Simulation summary

formula & space group & method & volume [Å³/atom] & lab value \\
\hline
K$_2$Na$_4$Co$_2$O$_5$ & P4$_2$/mnm & r2SCAN+U & 15.7 & volume = 15.95 Å³/atom (diffraction) \\
IrPd$_2$Zn$_3$Ga$_3$ & P-62m & r2SCAN & 14.8 & - \\